First-principles data

1. MoO6Sm2 (space group C2/c): r2SCAN meta-GGA elastic constant (C44) 53.4 GPa, elastic constant (C55) 65.0 GPa, elastic constant (C66) 39.2 GPa, elastic constant (C15) 15.1 GPa, elastic constant (C25) 5.7 GPa, elastic constant (C35) 10.6 GPa
2. ordered PtTe0.5S1.5 (space group P-3m1): r2SCAN+D3(BJ) formation energy -0.47 eV/atom
3. PtTeS/HfS2 van der Waals heterostructure: r2SCAN+rVV10 with HSE06 band edges electron barrier from the lower sheet into the upper -0.388 eV
4. AlCuTe4Zn2 (space group I-42m), at 600 K: r2SCAN+rVV10 cubic forces at classical thermal displacements percent of harmonic 29, four phonon percent of heat carrying phonons scattering 27, tunnelling percent of conductivity 3
5. O3PdSr2 (space group Immm): r2SCAN meta-GGA field gradient Vzz (Sr) -0.98 ×10²¹ V/m², field gradient's asymmetry (Sr) 0.91, quadrupole coupling size (Sr) 7.26 MHz, highest NQR line (Sr) 1.12 MHz
6. M'-DyO4Ta: r2SCAN meta-GGA elastic constant (C11) 330 GPa, elastic constant (C12) 99.5 GPa, elastic constant (C13) 131 GPa, elastic constant (C22) 210 GPa, elastic constant (C23) 100 GPa, elastic constant (C33) 335 GPa
7. C6H12N2O2S (space group P-1): r2SCAN+rVV10 electron effective mass 1.90 m_e
8. NbNi (001) surface (space group Cmcm), no spin: r2SCAN meta-GGA surface energy 2.50 J/m2
9. Mg2Al2S5 (space group P-3m1), Tm on Mg's site, in the growth that favours it most: r2SCAN+rVV10 with HSE06 band edges formation energy with Fermi level at valence band top (charge +1) -2.06 eV
10. C18H18N4O8S2Zn (space group P-1): r2SCAN+rVV10 field gradient Vzz (Zn) -4.08 ×10²¹ V/m², field gradient's asymmetry (Zn) 0.19, quadrupole coupling size (Zn) 12.0 MHz, highest NQR line (Zn) 3.58 MHz, field gradient Vzz (S) 14.5 ×10²¹ V/m², field gradient's asymmetry (S) 0.27
11. MoNbPd (space group P4/nmm), -2% biaxial strain in the (001) plane: CHGNet 0.3.0 (machine-learned potential) lowest optical phonon at the zone centre (negative if imaginary) 58.90 cm⁻¹
12. Cl4ErH2Pr (space group P-6m2), Er-on-Pr antisite, in equilibrium with the phases into which the crystal would decompose: r2SCAN+rVV10 with HSE06 band edges (remark: Its formation energy is below zero at every Fermi level, so either the crystal takes up this defect in bulk, or a competing phase that would limit it isn't listed) formation energy with Fermi level in mid gap -0.13 eV
13. CsZn2CrBr8 (space group R-3): r2SCAN+U+rVV10 nearest neighbours (Zn–Br) 2.33 Å, nearest neighbours (Cr–Br) 2.52 Å, nearest neighbours (Cs–Br) 3.77 Å
14. Cs3Cr2O8H (space group C2/m): r2SCAN shifted to the HSE06 gap onset of direct absorption at 1 per μm 4.42 eV, calculated onset above band gap 0.05 eV, onset of direct absorption at 10 per μm 4.47 eV, direct absorption at 589 nm 0.00 per μm, efficiency of an ideal solar cell 0.5 μm thick by direct absorption 0.0 %
15. Ge2NbRu3 (space group P4/mmm): r2SCAN meta-GGA shear modulus 74.7 GPa, Young's modulus 203 GPa, Poisson ratio 0.36, density 10.5 g/cm³, hydrostatic bulk modulus 242 GPa, universal anisotropy index 0.15
16. Ti4CuO2 (space group Cmcm), (001) surface: r2SCAN meta-GGA surface energy 1.84 J/m2
17. Fe2LuO4 (space group Pm): HSE06 hybrid DFT calculated band gap 1.55 eV [experiment: Fe2LuO4 (R-3m): optical gap = 0.5 eV (roughly, the onset of charge transfer from Fe²⁺ to Fe³⁺, at an unstated temperature, from optical transmittance, on a single crystal)]
18. Pt2ScZn4 (space group P4_2/mnm): r2SCAN meta-GGA electrons per atom (filled shells, Sc 3d) 1.8, band centre from the Fermi level (filled shells, Sc 3d) -2.46 eV, electrons per atom (filled shells, Pt 5d) 9.3, band centre from the Fermi level (filled shells, Pt 5d) -3.54 eV, electrons per atom (filled shells, Zn 3d) 10, band centre from the Fermi level (filled shells, Zn 3d) -7.56 eV
19. CaIn3Y5 (space group P6_3/mcm): r2SCAN meta-GGA magnetic moment 0.20 μB/atom
20. CuFePd2 (space group I4/mmm): r2SCAN+SOC orbital moments (spins along c, Cu) 0.003 μB, orbital moments (spins along a, Cu) 0.002 μB
21. O3SrZn2 (space group Immm), F at the O position, site 2c at 0.5 0.5 0, in the growth that favours it most: r2SCAN with HSE06 band edges formation energy with Fermi level at valence band top (charge +1) -1.28 eV, formation energy with Fermi level at valence band top (charge 0) 1.69 eV
22. In9Mg2Sr3 (011) surface (space group Immm): r2SCAN meta-GGA work function 3.93 eV
23. Ca3O7Ti2 (space group Cmc2_1), Ni at the Ti position, in the growth that favours it most: r2SCAN with HSE06 band edges formation energy with Fermi level in mid gap 0.47 eV
24. IKO6Ti (space group P312): r2SCAN shifted to the HSE06 gap refractive index at long wavelengths 1.84, electronic permittivity 3.40, refractive index at 589 nm 1.89, birefringence at long wavelengths 0.143, birefringence at 589 nm 0.162, Abbe number 27